Calculated properties

crystal & space group & case & functional & remark & result & experiment \\
\hline
Sc2MgRh5Si2 & P4/mbm & - & r2SCAN & - & mean Sc Bader volume 10.6 Å^3; mean Mg Bader volume 5.5 Å^3; mean Rh Bader volume 21.3 Å^3; mean Si Bader volume 9.9 Å^3 & - \\
BaMg4In8 & I4/mmm & - & r2SCAN & - & real part ε$_1$ of the complex permittivity for 633 nm light -19; ε$_2$ at 633 nm 26 & - \\
amorphous TeO$_2$ & - & Ti$_{Te}$, ⟨…⟩ over sites & r2SCAN & the same calculation in HSE06 failed its lab check; a learned potential made the glass & trap level E$_t$ − E$_v$ (+/0) 0.34 eV; trap level E$_t$ − E$_v$ (0/-) 2.49 eV; trap level E$_t$ − E$_v$ (-/2-) 1.74 eV; trap level E$_t$ − E$_v$ (0/2-) 2.12 eV & - \\
CsMg4AsP2 & P4/mmm & - & r2SCAN+rVV10 & - & heat of formation -0.8 eV per atom & - \\
Dy$_5$Ge$_3$C & P6$_3$/mcm & - & r2SCAN & - & band center ε_2p − E$_F$ of occupied C states -1.69 eV & - \\
Fr4PdSi2O7 & P-1 & - & r2SCAN & - & electron DOS mass m$_{de}$ 4.8 mₑ; conduction band effective density of states N$_c$ at room temperature 2.7e+20 cm⁻³; energy offset of the second conduction band from the first 0.62 eV; hole effective mass 10 mₑ; m$_h$* (DOS) 15 mₑ; N$_V$ (300 K) 1.5e+21 cm⁻³ & - \\
Zr-Nb-Fe compound ZrNbFe$_4$ & F$\bar{4}$3m & - & r2SCAN & - & real part ε$_1$ of the complex permittivity for 633 nm light -0.88; ε$_2$ at 633 nm 31 & - \\
hafnium titanium arsenide (HfTiAs$_2$) & P$\bar{3}$m1 & - & r2SCAN & - & average imaginary part of the interband relative permittivity (800–2500 nm) 25 & - \\
nickel aluminum germanide (Ni$_{12}$Al$_3$Ge) & P4/mmm & - & r2SCAN & - & Ni 3d PDOS at E$_F$ (states/eV/Ni atom) 0.66; Al 3p PDOS at E$_F$ (states/eV/Al atom) 0.15; Ge 4s PDOS at E$_F$ (states/eV/Ge atom) 0.037; Ge 4p PDOS at E$_F$ (states/eV/Ge atom) 0.19 & - \\
FrHBrCl & Pm & - & r2SCAN+rVV10 & - & electric field gradient (EFG) V$_{zz}$ at bromine nuclei 15.6 ×10²¹ V/m²; EFG asymmetry parameter η at the Br site 0.06; unsigned quadrupole coupling constant (QCC) of Br 117 MHz; highest Br NQR frequency 58.3 MHz; electric field gradient (EFG) V$_{zz}$ at chlorine nuclei 19.3 ×10²¹ V/m²; EFG asymmetry parameter η at the Cl site 0.06 & - \\
BaCu(PO4)F & P212121 & - & r2SCAN and HSE06 & - & C$_{44}$ 49.9 GPa; C$_{55}$ 44.2 GPa; C$_{66}$ 30.7 GPa & - \\
NaPF$_6$ & Fm$\bar{3}$m & - & r2SCAN & - & electric field gradient (EFG) V$_{zz}$ at sodium nuclei 0.00 ×10²¹ V/m²; electric field gradient (EFG) V$_{zz}$ at phosphorus nuclei 0.00 ×10²¹ V/m²; electric field gradient (EFG) V$_{zz}$ at fluorine nuclei 19.9 ×10²¹ V/m²; EFG asymmetry parameter η at the F site 0.00 & - \\
holmium scandium sulfide (HoScS$_3$) & Pnma & temperature: 600 K & r2SCAN & - & a-axis lattice thermal conductivity 1.2 W/(m·K); κ$_{ph}$ ∥ b 1.1 W/(m·K); κ$_L$ along c 0.97 W/(m·K) & - \\
V-Mo compound V$_2$Mo$_7$ & P$\bar{3}$m1 & - & r2SCAN & - & C$_{11}$ 400 GPa; C$_{12}$ 176 GPa; C$_{13}$ 198 GPa; C$_{33}$ 375 GPa; C$_{44}$ 134 GPa; C$_{14}$ -31.4 GPa & - \\
HgZnSi2O6 & P3m1 & - & PBEsol & - & heat of formation -1.5 eV per atom & - \\
L12 Pt$_3$Sn & - & Sc$_{Sn}$, 1/8 substitution & r2SCAN & - & DOS near E$_F$ (about ±0.4 eV) 0.359 states/eV per atom & - \\
Sc-Mg-Cu compound Sc$_2$MgCu$_3$ & P4/mmm & - & r2SCAN & - & shear modulus 42 GPa; elastic modulus (E) 109 GPa & - \\
calcium rhodium iridium germanide (Ca$_2$RhIr$_3$Ge$_4$) & P$\bar{4}$m2 & - & r2SCAN & - & electronic DOS at the Fermi energy 0.41 per eV per atom & - \\
sillenite Bi$_{12}$GeO$_{20}$ & - & - & r2SCAN+D4 & - & average volume per atom 16 Å³/atom & volume 15.82 Å³/atom (diffraction) \\
CuAgAuZn & I-4m2 & - & r2SCAN & - & electric field gradient (EFG) V$_{zz}$ at copper nuclei -0.68 ×10²¹ V/m²; EFG asymmetry parameter η at the Cu site 0.00; unsigned quadrupole coupling constant (QCC) of Cu 3.61 MHz; highest Cu NQR frequency 1.80 MHz; electric field gradient (EFG) V$_{zz}$ at silver nuclei 3.67 ×10²¹ V/m²; EFG asymmetry parameter η at the Ag site 0.00 & - \\
Y(SeO$_3$)F & P2$_1$/m & - & r2SCAN & - & F 2p orbital occupancy per atom 5.6; band center ε_2p − E$_{VBM}$ of occupied F states -3.50 eV & - \\
Y-Ni-In compound YNiIn$_2$ & Cmcm & (135) facet & RPBE & - & energy of hydrogen adsorption with the revised Perdew–Burke–Ernzerhof (RPBE) functional -0.42 eV; energy of oxygen adsorption with the revised Perdew–Burke–Ernzerhof (RPBE) functional -1.91 eV; RPBE adsorption energy difference E$_{ads}$(H) − E$_{ads}$(O) 1.49 eV & - \\
silver copper zirconium sulfide (AgCuZrS$_3$) & Cmcm & - & r2SCAN & - & Fröhlich coupling constant α for holes 2.00; E$_b$ (hole polaron) 49 meV; h⁺ polaron eff. mass 1.2 mₑ; mean longitudinal optical phonon energy 25 meV & - \\
CaGeS$_2$ & Pmc2$_1$ & temperature: 600 K & r2SCAN & - & median velocity of phonons carrying heat along the best-conducting direction 2.2 km s⁻¹; median phonon lifetime (heat-carrying modes, κ$_{max}$ direction) 1.6 ps & - \\